DFT results

With r2SCAN meta-GGA, we obtain for the (10-14) surface plane of NaErSe2 (R-3m) (terminated by Se over NaEr) (remark: 4f levels left out) a mean of the two principal surface stresses (tension positive) of 0.7 N/m. Calculations on LaSmRh4Si4 (Cmmm) ((010) biaxial strain, ε = +0.5%) with PBEsol+DMFT yield a mass enhancement m*/m of 1.043. Calculations on CdBe2Zn2Se5 (R3m) with r2SCAN meta-GGA yield a reciprocal of the direction-averaged inverse hole effective mass of 0.503 mₑ. With r2SCAN+rVV10, we obtain for a-Ga–Ge–Se (22 at.% Ga, 15 at.% Ge and 63 at.% Se) (remark: a learned potential made the glass; this method failed its lab check; its conductivities tend to be low) a vibrational thermal conductivity at 600 K in the Allen–Feldman model of 0.194 W m-1 K-1. With r2SCAN meta-GGA, we obtain for La3Mg (P4/mmm) a volumetric mass density of 5.34 g/cm^3, an energy above the lowest-energy combination of other phases of 26 meV atom⁻¹ and a cohesive energy of 3.43 eV atom⁻¹. With r2SCAN meta-GGA, we obtain for Y2MgPt4Si3 (P-4m2) a heat of formation of -1.12 eV atom⁻¹. Calculations on Ni4ZnAl3 (P4/mmm) with r2SCAN meta-GGA (remark: metallic, and in good metals electrons carry most of the heat) yield a carrier thermal conductivity at 300 K according to the Wiedemann–Franz law of 110 W m-1 K-1, a ratio of bulk modulus to shear modulus of 2.44, a v_l of 6.33 km/s, a shear wave velocity of 3.26 km/s, an average sound velocity of 3.65 km/s, a Debye temperature T_D of 478 K and a minimum phonon thermal conductivity of 1.4 W m-1 K-1. Calculations on In3TeSe3 (R-3) with r2SCAN+rVV10 (remark: without LO-TO splitting) yield a top zone-centre optical mode of 200 cm⁻¹. With r2SCAN+U, we obtain for DyCrTeO6 (P-31c) (T = 300 K) a phonon frequency below which 50% of the heat is carried of 71 cm⁻¹ and a phonon frequency below which 90% of the heat is carried of 238 cm⁻¹. Calculations on chlorine substituting for oxygen adjacent to tin substituting for gallium in monoclinic gallium oxide with HSE06 hybrid DFT (remark: at or just beyond a band edge in HSE06) yield a (0/2+) transition level above the valence band of 4.20 eV and a (0/2+) transition level below the conduction band of -0.02 eV. Calculations on Ca6PdO8 (Fm-3m) with r2SCAN meta-GGA yield a mean Bader charge on calcium atoms of 1.54 e, a mean Bader charge on palladium atoms of 1.35 e and a mean Bader charge on oxygen atoms of -1.33 e. With HISS, we obtain for a sheet of zirconium disulfide (R-3m) (2 monolayers) a computed band gap E_g of 2.30 eV. Measurements on bulk ZrS2 (P-3m1) find a band gap of 1.82 eV. With r2SCAN meta-GGA, we obtain for CuAuAl2O4 (P-6m2) (T = 600 K) a phonon frequency below which 50% of the heat is carried for a grain size of 100 nm of 220 cm⁻¹ and a phonon frequency below which 90% of the heat is carried for a grain size of 100 nm of 438 cm⁻¹. Calculations on YMnRh2 (Fm-3m) with r2SCAN meta-GGA yield a per-atom electron population of the occupied Y(4d) states of 2.2, an occupied Y 4d band center relative to the Fermi level of -2.74 eV, a per-atom electron population of the occupied Mn(3d) states of 5.4, an occupied Mn 3d band center relative to the Fermi level of -2.87 eV, a per-atom electron population of the occupied Rh(4d) states of 8.5 and an occupied Rh 4d band center relative to the Fermi level of -2.22 eV. Calculations on a neutral carbon interstitial in Ni3Fe (Cm) (32 atoms per supercell) with HSE06 hybrid DFT yield a net μ_spin per cell of 44.46 μB and a highest spin moment of any atom of 3.397 μB. Calculations on Sc3Mn2Zn (P4/mmm) with AM05 yield a volume of 16.7 Å3/atom. Calculations on the (110) surface plane of platinum silicide (P4/nmm) (terminated by PtSi over PtSi) with r2SCAN meta-GGA yield a mean of the two principal surface stresses (tension positive) of 4.0 N/m. Calculations on an indium vacancy in InAl3P4 (P-43m) with HSE06 hybrid DFT yield a photoluminescence linewidth at 300 K for recombination of a valence-band hole with the defect in charge state -2 of 0.30 eV. With HSE06 hybrid DFT, we obtain for Mg3Mn2HgTe6 (P3m1) (remark: not the ground state) a highest spin moment of any atom of 4.683 μB. Calculations on Y2AlTe (Cmcm) with r2SCAN+rVV10 yield an average Bader volume of Y of 18.1 Å^3, an average Bader volume of Al of 32.1 Å^3 and an average Bader volume of Te of 39.7 Å^3. With HSE06 hybrid DFT, we obtain for dibarium trisilicate (P2_1/c) an electronic dielectric constant of 2.60, an index of refraction (n) of 1.61, a birefringence of 0.025, a reflectance R (hν < E_g) of 0.055 and a high-frequency polarizability α_∞ of 17.0 Å³ per formula unit. Measurements on Ba2Si3O8 (P21/c) find a refractive index of 1.645 (powder, at 589 nm, greatest principal value, immersion). With r2SCAN meta-GGA, we obtain for Mg3Pd12Ag (P4/mmm) an interband ε_2 averaged over 800–2500 nm of 37. With r2SCAN meta-GGA, we obtain for Ba2AgRhO6 (I4/m) a total magnetic moment per atom of 0.33 μB per atom. Calculations on Ba2CuZnMn2F14 (C2/c) with r2SCAN+U yield a V_zz at the Mn nucleus of -6.92 ×10²¹ V/m², a Mn quadrupolar asymmetry parameter η_Q of 0.59, a magnitude of the Mn quadrupole coupling constant of 55.2 MHz and a highest zero-field quadrupole resonance frequency of the Mn nuclei of 15.6 MHz.